Simulation summary

Calculations on YRhSn (#189) with DFT (r2SCAN) yield a hull distance of 0.0 meV/atom, a cohesion energy of 5.23 eV/atom, a D(EF) of 0.59 per eV per atom, a γ_bare of 4.17 mJ/(mol K²), a calculated density of 8.21 g/cm^3 and a formation energy E_f calculated with spin–orbit coupling (SOC) of -0.950 eV/atom.
Calculations on Sc4PtCu2Ga (R-3m) with DFT (r2SCAN) yield a hull distance of 0.0 meV/atom, a cohesion energy of 4.73 eV/atom, a D(EF) of 0.69 per eV per atom, a γ_bare of 13.04 mJ/(mol K²), a calculated density of 6.75 g/cm^3 and a formation energy E_f calculated with spin–orbit coupling (SOC) of -0.673 eV/atom.
With DFT (r2SCAN), we obtain for Ti₅VC₃ (#65) a hull distance of 58 meV/atom, a cohesion energy of 6.36 eV/atom, a D(EF) of 0.56 per eV per atom, a γ_bare of 11.97 mJ/(mol K²) and a calculated density of 4.72 g/cm^3.
Calculations on NbPd₂Cu₂ (#12) with DFT (r2SCAN) yield a hull distance of 38 meV/atom, a cohesion energy of 4.71 eV/atom, a D(EF) of 0.33 per eV per atom, a γ_bare of 3.85 mJ/(mol K²) and a calculated density of 10.22 g/cm^3.
Calculations on Ni2PtSe4 (P-1) with DFT (r2SCAN) yield a hull distance of 72 meV/atom, a cohesion energy of 3.91 eV/atom, a D(EF) of 0.53 per eV per atom, a γ_bare of 8.75 mJ/(mol K²), a calculated density of 8.14 g/cm^3 and a formation energy E_f calculated with spin–orbit coupling (SOC) of -0.317 eV/atom.
With DFT (r2SCAN), we obtain for MgHfRhIn (#99) a hull distance of 45 meV/atom, a cohesion energy of 4.51 eV/atom, a D(EF) of 0.33 per eV per atom, a γ_bare of 3.08 mJ/(mol K²), a calculated density of 9.26 g/cm^3 and a formation energy E_f calculated with spin–orbit coupling (SOC) of -0.532 eV/atom.
Calculations on Ta₂CuAu (#99) with DFT (r2SCAN) yield a hull distance of 82 meV/atom, a cohesion energy of 5.83 eV/atom, a D(EF) of 0.66 per eV per atom, a γ_bare of 6.28 mJ/(mol K²), a calculated density of 15.94 g/cm^3 and a formation energy E_f calculated with spin–orbit coupling (SOC) of -0.041 eV/atom.
Calculations on Hf₂GeN (#194) with DFT (r2SCAN) yield a hull distance of 119 meV/atom, a cohesion energy of 6.53 eV/atom, a D(EF) of 0.34 per eV per atom, a γ_bare of 3.16 mJ/(mol K²), a calculated density of 12.13 g/cm^3 and a formation energy E_f calculated with spin–orbit coupling (SOC) of -1.185 eV/atom.
With DFT (r2SCAN), we obtain for Ni₁₅RhGe₄ (#123) a hull distance of 38 meV/atom, a cohesion energy of 4.71 eV/atom, a D(EF) of 0.68 per eV per atom, a γ_bare of 32.2 mJ/(mol K²) and a calculated density of 9.49 g/cm^3.
With r²SCAN+U, we obtain for Cr5O9 (P-1) a hull distance of 13 meV/atom, a D(EF) of 0.25 per eV per atom, a γ_bare of 8.3 mJ/(mol K²) and a calculated density of 4.95 g/cm^3.
Calculations on Pd₇Cu₂ (#12) with DFT (r2SCAN) yield a hull distance of 6 meV/atom, a cohesion energy of 4.10 eV/atom, a D(EF) of 1.14 per eV per atom, a γ_bare of 24.12 mJ/(mol K²) and a calculated density of 11.31 g/cm^3.
Calculations on Hf₄S (#13) with DFT (r2SCAN) yield a hull distance of 77 meV/atom, a cohesion energy of 6.31 eV/atom, a D(EF) of 0.52 per eV per atom, a γ_bare of 6.10 mJ/(mol K²), a calculated density of 11.72 g/cm^3 and a formation energy E_f calculated with spin–orbit coupling (SOC) of -0.625 eV/atom.
With DFT (r2SCAN), we obtain for Cu₃BrF₄ (#15) a hull distance of 57 meV/atom, a cohesion energy of 3.48 eV/atom, a D(EF) of 0.27 per eV per atom, a γ_bare of 5.12 mJ/(mol K²) and a calculated density of 5.15 g/cm^3.
Experimentally, SrAl4 (I4/mmm) has a density of 2.948 g/cm³ (X-ray density). Calculations on SrAl₄ (#139) with DFT (r2SCAN) yield a hull distance of 0.0 meV/atom, a cohesion energy of 3.49 eV/atom, a D(EF) of 0.25 per eV per atom, a γ_bare of 2.90 mJ/(mol K²) and a calculated density of 2.92 g/cm^3.
With DFT (r2SCAN), we obtain for Y2Ru2In3 (C2/m) a hull distance of 35 meV/atom, a cohesion energy of 4.44 eV/atom, a D(EF) of 0.56 per eV per atom, a γ_bare of 9.17 mJ/(mol K²) and a calculated density of 7.97 g/cm^3.
Calculations on NbNi₄Al (#12) with DFT (r2SCAN) yield a hull distance of 84 meV/atom, a cohesion energy of 5.10 eV/atom, a D(EF) of 0.77 per eV per atom, a γ_bare of 10.92 mJ/(mol K²) and a calculated density of 8.09 g/cm^3.
Calculations on KAu₄Sn₆ (#70) with DFT (r2SCAN) yield a hull distance of 0.0 meV/atom, a cohesion energy of 3.31 eV/atom, a D(EF) of 0.29 per eV per atom, a γ_bare of 7.4 mJ/(mol K²), a calculated density of 9.41 g/cm^3 and a formation energy E_f calculated with spin–orbit coupling (SOC) of -0.222 eV/atom.
Calculations on V2PTe2 (R-3m) with r²SCAN+rVV10 yield a hull distance of 102 meV/atom, a cohesion energy of 4.28 eV/atom, a D(EF) of 0.40 per eV per atom, a γ_bare of 4.70 mJ/(mol K²), a calculated density of 6.05 g/cm^3 and a formation energy E_f calculated with spin–orbit coupling (SOC) of -0.597 eV/atom.
Calculations on Ba3Zn2Ge2 (C2/m) with DFT (r2SCAN) yield a hull distance of 88 meV/atom, a cohesion energy of 2.88 eV/atom, a D(EF) of 0.51 per eV per atom, a γ_bare of 8.47 mJ/(mol K²) and a calculated density of 5.23 g/cm^3.
Calculations on Ni₄Al₁₁ (#2) with DFT (r2SCAN) yield a hull distance of 83 meV/atom, a cohesion energy of 4.23 eV/atom, a D(EF) of 0.30 per eV per atom, a γ_bare of 10.8 mJ/(mol K²) and a calculated density of 4.27 g/cm^3.
Experiment gives La2Rh3Ge5 (Ibam) a Sommerfeld coefficient of 20 mJ/(mol K²) (roughly, by relaxation calorimetry, on a polycrystal). Calculations on La2Rh3Ge5 (Ibam) with DFT (r2SCAN) yield a hull distance of 0.0 meV/atom, a cohesion energy of 5.25 eV/atom, a D(EF) of 0.46 per eV per atom, a γ_bare of 10.8 mJ/(mol K²) and a calculated density of 8.36 g/cm^3.
Calculations on Zr₂SeS₂ (#15) with DFT (r2SCAN) yield a hull distance of 38 meV/atom, a cohesion energy of 5.70 eV/atom, a D(EF) of 0.48 per eV per atom, a γ_bare of 5.60 mJ/(mol K²) and a calculated density of 5.09 g/cm^3.
With DFT (r2SCAN), we obtain for Mn₇GeN₂ (#123) a hull distance of 20 meV/atom, a cohesion energy of 3.94 eV/atom, a D(EF) of 0.50 per eV per atom, a γ_bare of 11.7 mJ/(mol K²) and a calculated density of 6.37 g/cm^3.
With DFT (r2SCAN), we obtain for Ca₃AlO (#221) a hull distance of 13 meV/atom, a cohesion energy of 3.94 eV/atom, a D(EF) of 0.54 per eV per atom, a γ_bare of 6.30 mJ/(mol K²) and a calculated density of 2.42 g/cm^3.
With DFT (r2SCAN), we obtain for Sr₂Pd₃As₅ (#72) a hull distance of 81 meV/atom, a cohesion energy of 3.74 eV/atom, a D(EF) of 0.43 per eV per atom, a γ_bare of 10.2 mJ/(mol K²) and a calculated density of 7.00 g/cm^3.
With DFT (r2SCAN), we obtain for La4CoZn (F-43m) a hull distance of 41 meV/atom, a cohesion energy of 3.76 eV/atom, a D(EF) of 0.84 per eV per atom, a γ_bare of 11.82 mJ/(mol K²) and a calculated density of 6.81 g/cm^3.
With DFT (r2SCAN), we obtain for Nb₂Ni₂Zn (#127) a hull distance of 75 meV/atom, a cohesion energy of 4.89 eV/atom, a D(EF) of 0.80 per eV per atom, a γ_bare of 9.40 mJ/(mol K²) and a calculated density of 8.52 g/cm^3.
With DFT (r2SCAN), we obtain for NbNiRu (#38) a hull distance of 51 meV/atom, a cohesion energy of 6.03 eV/atom, a D(EF) of 0.76 per eV per atom, a γ_bare of 5.34 mJ/(mol K²) and a calculated density of 10.09 g/cm^3.
With DFT (r2SCAN), we obtain for Ba₃Sr₃InGa₂ (#189) a hull distance of 41 meV/atom, a cohesion energy of 2.52 eV/atom, a D(EF) of 0.50 per eV per atom, a γ_bare of 10.62 mJ/(mol K²) and a calculated density of 4.22 g/cm^3.
Experimentally, VP2 (C2/m) has a density of 4.557 g/cm³ (X-ray). With DFT (r2SCAN), we obtain for vanadium diphosphide (VP2) (#12) a hull distance of 0.0 meV/atom, a cohesion energy of 4.47 eV/atom, a D(EF) of 0.11 per eV per atom, a γ_bare of 0.75 mJ/(mol K²) and a calculated density of 4.59 g/cm^3.
Calculations on MgNi₂Ga₃ (#63) with DFT (r2SCAN) yield a hull distance of 80 meV/atom, a cohesion energy of 3.56 eV/atom, a D(EF) of 0.40 per eV per atom, a γ_bare of 5.64 mJ/(mol K²) and a calculated density of 6.53 g/cm^3.
Calculations on Cu₅Ge₂Se₇ (#5) with DFT (r2SCAN) yield a hull distance of 0.0 meV/atom, a cohesion energy of 3.52 eV/atom, a D(EF) of 0.36 per eV per atom, a γ_bare of 11.9 mJ/(mol K²) and a calculated density of 5.67 g/cm^3.